Calculated properties

r²SCAN+U predicts that monoclinic AgVF5 (C2/c) has an E_hull of 0.0 meV/atom and a ρ_calc of 4.11 g/cm³.
r2SCAN predicts that triclinic EuY2Si3O10 (P-1) has an E_hull of 0.0 meV/atom, a crystal binding energy relative to isolated atoms of 6.72 eV atom⁻¹ and a ρ_calc of 4.64 g/cm³.
r²SCAN+rVV10 predicts that Cs3Ag2Br2Cl3 (I4/mmm) has an E_hull of 39 meV/atom, a crystal binding energy relative to isolated atoms of 3.10 eV atom⁻¹ and a ρ_calc of 4.06 g/cm³.
r²SCAN+rVV10 gives monoclinic C12H18IN (P2_1) an E_hull of 126 meV/atom, a crystal binding energy relative to isolated atoms of 4.51 eV atom⁻¹, a ρ_calc of 1.65 g/cm³ and an energy of formation including the spin-orbit interaction of -0.108 eV atom⁻¹.
r²SCAN+U predicts that Ce2W3O12 (C2/c) has an E_hull of 0.0 meV/atom and a ρ_calc of 6.69 g/cm³. In experiments on Ce2W3O12 (C2/c), the density is 6.77 g/cm³ (298 K).
r2SCAN predicts that monoclinic Fr3(HSeO4)(SeO4) (Cm) has an E_hull of 0.0 meV/atom, a ρ_calc of 5.49 g/cm³ and an energy of formation including the spin-orbit interaction of -1.348 eV atom⁻¹.
r²SCAN+rVV10 predicts that HfTiS4 (P2/m) has an E_hull of 18 meV/atom, a crystal binding energy relative to isolated atoms of 5.63 eV atom⁻¹, a ρ_calc of 4.71 g/cm³ and an energy of formation including the spin-orbit interaction of -1.642 eV atom⁻¹.
r²SCAN+rVV10 gives InSnTe (R-3m) an E_hull of 16 meV/atom, a crystal binding energy relative to isolated atoms of 3.15 eV atom⁻¹, a ρ_calc of 5.58 g/cm³ and an energy of formation including the spin-orbit interaction of -0.275 eV atom⁻¹.
r²SCAN+rVV10 gives monoclinic InBrF (C2/m) an E_hull of 9 meV/atom, a crystal binding energy relative to isolated atoms of 3.40 eV atom⁻¹ and a ρ_calc of 4.66 g/cm³.
r²SCAN+rVV10 gives triclinic C30H38S12 (P-1) an E_hull of 130 meV/atom, a crystal binding energy relative to isolated atoms of 4.49 eV atom⁻¹ and a ρ_calc of 1.55 g/cm³.
r2SCAN predicts that trigonal AlSnAsO6 (P-31c) has an E_hull of 11 meV/atom, a crystal binding energy relative to isolated atoms of 5.04 eV atom⁻¹, a ρ_calc of 5.94 g/cm³ and an energy of formation including the spin-orbit interaction of -2.059 eV atom⁻¹.
r²SCAN+rVV10 predicts that rhombohedral GeAt2 (R-3m) has an E_hull of 0.0 meV/atom, a ρ_calc of 7.17 g/cm³ and an energy of formation including the spin-orbit interaction of -0.083 eV atom⁻¹.
r2SCAN predicts that tetragonal PbZrO4 (I4_1/a) has an E_hull of 47 meV/atom, a crystal binding energy relative to isolated atoms of 5.62 eV atom⁻¹, a ρ_calc of 8.24 g/cm³ and an energy of formation including the spin-orbit interaction of -2.268 eV atom⁻¹.
r2SCAN predicts that GdAlCO (R-3m) has an E_hull of 32 meV/atom, a crystal binding energy relative to isolated atoms of 6.26 eV atom⁻¹ and a ρ_calc of 6.39 g/cm³.
r²SCAN+U predicts that orthorhombic K2NpF6 (Immm) has an E_hull of 0.0 meV/atom and a ρ_calc of 4.67 g/cm³.
r²SCAN+rVV10 predicts that C12H12Br4N2O4 (C2/c) has an E_hull of 307 meV/atom, a crystal binding energy relative to isolated atoms of 4.57 eV atom⁻¹ and a ρ_calc of 2.46 g/cm³.
r²SCAN+rVV10 gives orthorhombic FrPdH (Cmcm) an E_hull of 0.0 meV/atom, a ρ_calc of 6.90 g/cm³ and an energy of formation including the spin-orbit interaction of -0.255 eV atom⁻¹.
r2SCAN predicts that SrGaGeH (P3m1) has an E_hull of 0.0 meV/atom, a crystal binding energy relative to isolated atoms of 3.30 eV atom⁻¹ and a ρ_calc of 5.00 g/cm³.
r²SCAN+rVV10 predicts that Rb2InPuCl6 (P21/c) has an E_hull of 56 meV/atom, a crystal binding energy relative to isolated atoms of 3.71 eV atom⁻¹, a ρ_calc of 3.76 g/cm³ and an energy of formation including the spin-orbit interaction of -2.107 eV atom⁻¹.
r²SCAN+rVV10 predicts that triclinic BaAg2SiSe3S (P1) has an E_hull of 8 meV/atom, a crystal binding energy relative to isolated atoms of 4.03 eV atom⁻¹ and a ρ_calc of 5.40 g/cm³.
r²SCAN+rVV10 gives C16H15NO5S (P-1) an E_hull of 237 meV/atom, a crystal binding energy relative to isolated atoms of 5.00 eV atom⁻¹ and a ρ_calc of 1.51 g/cm³.
r²SCAN+rVV10 predicts that BiSBr (Pnma) has an E_hull of 16 meV/atom, a crystal binding energy relative to isolated atoms of 3.01 eV atom⁻¹, a ρ_calc of 6.10 g/cm³ and an energy of formation including the spin-orbit interaction of -0.530 eV atom⁻¹. In experiments on BiSBr (Pnma), the density is 6.83 g/cm³ (298 K, X-ray) and the formation enthalpy is -168.2 kJ/mol, or -0.5811 eV/atom (powder, 298 K, decomposition pressure measurements).
r²SCAN+U gives trigonal CrPaRuO6 (P-31c) an E_hull of 213 meV/atom, a ρ_calc of 7.70 g/cm³ and an energy of formation including the spin-orbit interaction of -2.434 eV atom⁻¹.
r²SCAN+rVV10 predicts that cubic LiBa4Pa3S12 (Im-3m) has an E_hull of 55 meV/atom, a crystal binding energy relative to isolated atoms of 5.45 eV atom⁻¹, a ρ_calc of 4.90 g/cm³ and an energy of formation including the spin-orbit interaction of -2.059 eV atom⁻¹.
r2SCAN predicts that orthorhombic NaLiCdF4 (Imma) has an E_hull of 68 meV/atom, a crystal binding energy relative to isolated atoms of 3.78 eV atom⁻¹ and a ρ_calc of 3.96 g/cm³.
r²SCAN+rVV10 predicts that orthorhombic K2HfS3 (Cmcm) has an E_hull of 20 meV/atom, a crystal binding energy relative to isolated atoms of 4.68 eV atom⁻¹, a ρ_calc of 3.49 g/cm³ and an energy of formation including the spin-orbit interaction of -1.715 eV atom⁻¹.
r²SCAN+rVV10 predicts that monoclinic IrO(Se2O5)(SeO3) (Cc) has an E_hull of 110 meV/atom, a crystal binding energy relative to isolated atoms of 3.82 eV atom⁻¹, a ρ_calc of 5.34 g/cm³ and an energy of formation including the spin-orbit interaction of -0.651 eV atom⁻¹.
r2SCAN predicts that Rb2ZnF5 (P4/mmm) has an E_hull of 0.0 meV/atom, a crystal binding energy relative to isolated atoms of 3.47 eV atom⁻¹ and a ρ_calc of 3.75 g/cm³.
r²SCAN+rVV10 gives hexagonal HgP2 (P6_3/mmc) an E_hull of 38 meV/atom, a crystal binding energy relative to isolated atoms of 2.57 eV atom⁻¹, a ρ_calc of 6.46 g/cm³ and an energy of formation including the spin-orbit interaction of 0.054 eV atom⁻¹.
r²SCAN+U predicts that monoclinic Cs2NaCrO4 (P2_1) has an E_hull of 0.0 meV/atom and a ρ_calc of 4.38 g/cm³.
r²SCAN+rVV10 gives monoclinic LaInGeSe4 (P2_1) an E_hull of 120 meV/atom, a crystal binding energy relative to isolated atoms of 4.16 eV atom⁻¹ and a ρ_calc of 5.36 g/cm³.
r2SCAN gives hexagonal Gd3CdAlS7 (P6_3) an E_hull of 46 meV/atom, a crystal binding energy relative to isolated atoms of 4.96 eV atom⁻¹ and a ρ_calc of 5.32 g/cm³.